{"formula": "rocksalt barium sulfide", "case": "-2.4% biaxial strain in the (110) plane", "xc": "HSE06", "computed min. direct gap [eV]": 3.108, "experimental value": "unstrained BaS (NaCl type, Fm-3m): smallest direct gap 3.94 eV (single crystal, 2 K, direct gap at X point)"}
{"formula": "bismuth niobate", "sg": "No. 141", "xc": "the learned potential PET-MAD, at its own relaxed structure and not DFT's", "relaxed volume (MLIP only) [Å³ per atom]": 15.63, "ML-potential formation energy at its own relaxed geometry [eV per atom]": -2.182, "energy above hull (E_hull) from relaxation with only a machine learning interatomic potential [meV atom⁻¹]": 121}
{"formula": "BaRhSn₂Sb (barium rhodium tin antimonide)", "sg": "No. 107", "case": "wavelength: 633, thickness: 10", "xc": "GGA-PBEsol", "lowest plasma energy ħω_p over all polarisations [eV]": 3.31, "reflectivity at 633 nm [%]": 53, "localised surface plasmon Q factor (−ε1/ε2) for 633 nm light": 0.00, "CIE L*": 79, "colour coordinate a*": -4, "CIE b*": 3}
{"formula": "HfGeSi", "sg": "No. 63", "xc": "r²SCAN", "volume per atom [Å³ per atom]": 17.0}
{"formula": "wurtzite GaN", "sg": "P63mc", "xc": "revPBE+D3(BJ)", "elastic stiffness constant C33 [GPa]": 372.6, "elastic stiffness constant C44 [GPa]": 88.77, "Poisson's ratio (Hill)": 0.260, "Vickers hardness HV from an empirical formula [GPa]": 15.68, "polycrystalline longitudinal elastic wave velocity vl [km s⁻¹]": 7.293, "vt (polycrystal) [km s⁻¹]": 4.156, "experimental value": "C33 398 GPa (wurtzite, single crystal, bulk), C44 105 GPa (wurtzite, single crystal, bulk), Poisson's ratio 0.23 (wurtzite), nanoindentation hardness 15.5 GPa (wurtzite, 300 K), longitudinal speed of sound 7.799 km/s (single crystal, average of measured single-crystal elastic constants), transverse speed of sound 4.444 km/s (single crystal, average of measured single-crystal elastic constants)"}
{"formula": "Y₂BiSb (yttrium bismuth antimonide)", "sg": "No. 166", "xc": "r²SCAN", "ρ_calc [g/cc]": 6.87, "energy relative to competing phases [meV atom⁻¹]": 1, "E_coh [eV per atom]": 4.53, "electronic DOS g(EF) [per eV per atom]": 0.11}
{"formula": "intermetallic Zr₆Fe₁₄Co₈Zn", "sg": "No. 225", "case": "double counting: fixed, kelvin: 600", "xc": "PBEsol+DMFT at 600 K with a fixed double counting, paramagnetic", "computed paramagnetic-phase band gap from dynamical mean-field theory [eV]": 0.0, "m*/m_band (DMFT)": 2.6, "DMFT-calculated electronic heat capacity coefficient per f.u. [mJ/(mol K²)]": 369.7, "max. long-lived local moment mz (DMFT, PM phase) [μB]": 1.5, "largest unscreened (instantaneous) local moment along one axis within DMFT [μB]": 2.24}
{"formula": "intermetallic Ca₃PbSn₂", "sg": "No. 63", "xc": "r²SCAN", "elastic shear modulus [GPa]": 23, "elastic modulus (E) [GPa]": 58}
{"formula": "2H-silver cobalt oxide", "xc": "SevenNet-0 (machine-learned potential)", "frequency of the lowest Γ-point optical mode (negative values denote imaginary frequencies) [cm-1]": 37.13}
{"formula": "BAsO₃", "sg": "No. 146", "xc": "r²SCAN", "volume per atom [Å³ per atom]": 27.9}
{"formula": "YSc₂S₄ (yttrium scandium sulfide)", "sg": "No. 63", "xc": "r2SCAN+rVV10", "heat of formation [eV per atom]": -2.30}
{"formula": "intermetallic LiCa₂Tl", "sg": "No. 225", "case": "compare: elements", "xc": "LDA", "volume V calculated within the local density approximation (LDA) [Å³ per atom]": 26.09, "energy of formation ΔEf (DFT-LDA) [eV per atom]": -0.379}
{"formula": "Mg₆Se₅Te", "sg": "No. 156", "xc": "r²SCAN", "CBM effective mass [m_e]": 0.22}
{"formula": "RbMo₃S₃ (rubidium molybdenum sulfide)", "sg": "No. 176", "xc": "r²SCAN", "ρ_calc [g/cc]": 4.91, "E_coh [eV per atom]": 4.73}
{"formula": "BaSiN₂", "sg": "No. 15", "xc": "HSE06", "computed direct gap Eg^dir [eV]": 3.70, "experimental value": "BaSiN2 (Cmce): band gap 4.1 eV (powder, diffuse reflectance)"}
{"formula": "K₄MnTe₂Cl₂", "sg": "No. 131", "xc": "r2SCAN+rVV10", "volume per atom [Å³ per atom]": 33.3}
{"formula": "LiBe₂F₅ (lithium beryllium fluoride)", "sg": "No. 15", "xc": "r2SCAN+rVV10", "ρ_calc [g/cc]": 2.29, "energy relative to competing phases [meV atom⁻¹]": 24, "E_coh [eV per atom]": 5.16}
{"formula": "Cu₄Fe₅O₉ (copper iron oxide)", "sg": "No. 6", "xc": "r2SCAN+U", "heat of formation [eV per atom]": -1.27}
{"formula": "BInN₂", "sg": "No. 122", "xc": "GGA-PBEsol", "volume per atom [Å³ per atom]": 9.6}
{"formula": "NaEuPO₄", "sg": "No. 164", "xc": "r²SCAN", "ρ_calc [g/cc]": 4.88, "energy relative to competing phases [meV atom⁻¹]": 45, "E_coh [eV per atom]": 5.34}
{"formula": "Mg3ZnSe4", "sg": "Cm", "xc": "HSE06@PBE", "computed bandgap [eV]": 3.05}
{"formula": "CoPtI₄ (cobalt platinum iodide)", "sg": "No. 132", "xc": "r2SCAN+U+rVV10", "ρ_calc [g/cc]": 5.23}
{"formula": "aluminum antimonate", "sg": "No. 109", "xc": "HSE06", "computed direct gap Eg^dir [eV]": 3.57, "ρ_calc [g/cc]": 5.80, "energy relative to competing phases [meV atom⁻¹]": -109}
{"formula": "B2 LuAu", "xc": "PBEsol with the coupling to phonons", "linear specific heat coefficient [mJ/(mol K²)]": 3.21}
{"formula": "KXeTeF₇", "sg": "No. 63", "xc": "r²SCAN", "heat of formation [eV per atom]": -2.11}
{"formula": "Bi₆Cd₃Te₂Cl₈", "sg": "No. 12", "xc": "r2SCAN+rVV10", "volume per atom [Å³ per atom]": 30.1}
{"formula": "half-Heusler MgAuSn", "xc": "TPSS", "density of states within about 0.2 eV of the Fermi energy [states/eV per atom]": 0.342, "average electron speed at the Fermi level [10⁵ m/s]": 10.10}
{"formula": "rhodium vanadate", "sg": "No. 109", "xc": "r²SCAN", "ρ_calc [g/cc]": 5.96, "energy relative to competing phases [meV atom⁻¹]": 18, "E_coh [eV per atom]": 5.41}
{"formula": "CrGe₂O₆", "sg": "No. 136", "xc": "r2SCAN+U", "ρ_calc [g/cc]": 5.78, "energy relative to competing phases [meV atom⁻¹]": 27}
{"formula": "alpha-scandium", "xc": "PET-OMAD-S (machine-learned potential)", "volume per atom [Å³ per atom]": 23.6, "experimental value": "volume 24.81 Å³/atom (diffraction)"}
{"formula": "ScZrN₂ (scandium zirconium nitride)", "sg": "No. 123", "xc": "r²SCAN", "volume per atom [Å³ per atom]": 11.7}
{"formula": "D022 niobium trialuminide", "sg": "No. 139", "xc": "r²SCAN", "remark": "doubtful", "isotropically averaged Drude plasma energy [eV]": 1.599, "ħω_p,ab [eV]": 1.564, "intraband plasma energy for polarisation parallel to the c axis [eV]": 1.665, "ρλ along the c-axis [10⁻¹⁶ Ω m²]": 70.72}